[r2SCAN meta-GGA] rock-salt yttrium arsenide (Fm3̄m, #225) (remark: doubtful): total EPC strength λ = 0.088, mean free path of electrons at 300 K = 32.27 nm
[r2SCAN, from the optical spectrum] B₄KN₄ (P6̄m2, #187): intraband plasma frequency = 2.40 eV
[r2SCAN+rVV10] BrClNb₂O₄ (Pmn2₁, #31): calculated bandgap = 2.00 eV
[HSE06 hybrid DFT] RhSeCl (P63mc): calculated bandgap = 2.20 eV; vs experiment: band gap 1.4 eV (powder, 295 K, transmission EELS onset)
[r2SCAN meta-GGA] BiPtRb (P2₁3, #198): mass per unit volume = 8.08 g/cm³, cohesive energy of the solid = 3.28 eV atom⁻¹, density of states at the Fermi energy = 0.22 per eV per atom
[rev-vdW-DF2] inverse perovskite lithium barium fluoride, at 6 gigapascals: volume = 11.9 Å³ per atom
[DFT (PBEsol)] zinc-blende SiGe (F-43m), at 4 GPa: volume = 20.5 Å³ per atom
[DFT (PBEsol)] rutile SnO2 (P42/mnm): min. optical phonon freq. at Γ (imag. as negative) = 102.2 cm^-1, average κ_L at 300 K = 37.19 W/(m·K), κ_L perpendicular to c at 300 K = 31.37 W/(m·K), lattice thermal conductivity parallel to c (300 K) = 48.82 W/(m·K), isotropic average of the lattice thermal conductivity tensor at 300 K in the absence of isotopic disorder = 39.16 W/(m·K); vs experiment: thermal conductivity 30.4 W/(m K) (328 K), thermal conductivity 55 W/(m K) (rutile, in the basal plane), thermal conductivity 51.4 W/(m K) (tetragonal, single crystal, along c, 298 K, laser flash)